Simulation summary

crystal & space group & case & expt. & method & remark & result \\
\hline
MgPb2Zn2S5 & #160 & - & - & GW (G₀W₀@PBEsol) & - & calculated Eg (direct) 1.758 eV \\
Sr4SeS3 & C2/m & Sr vacancy, site 4i at 0.37 0 0.13, in the growth that favours it most & - & r²SCAN+rVV10 with HSE06 band edges & - & formation energy ΔEf with the Fermi level at the center of the bandgap 1.36 eV \\
PtInS4 & P-3 & - & - & r²SCAN+rVV10 & - & D_calc 5.31 g/cc; ΔE vs. competing phases 45 meV per atom; atomization energy per atom 4.01 eV/atom \\
LiCuAu2 & #123 & - & - & DFT (r2SCAN) & - & intraband plasma frequency 7.48 eV; √⟨v_F²⟩ 11.2 ×10⁵ m/s; λ × ρ0 10.5 ×10⁻¹⁶ Ω m²; minimum unscreened plasma frequency 6.38 eV; maximum plasma frequency 7.97 eV; ρ × λ (best axis) 9.29 ×10⁻¹⁶ Ω m² \\
PtInSn & F-43m & - & - & LAK & - & calculated E_gap 0.00 eV \\
La6Ti3S14 & #143 & - & - & DFT (r2SCAN) & - & energy above the ground-state hull 16 meV per atom; atomization energy per atom 5.61 eV/atom; D_calc 4.31 g/cc \\
YNbO4 & P-4m2 & - & YNbO4 (C2/c): volume = 12.22 Å³/atom (diffraction) & TPSS & - & average volume per atom 11.7 A^3/atom \\
BiTe & #225 & - & - & DFT (r2SCAN) & doubtful & average Fermi velocity 12.18 10⁵ m/s \\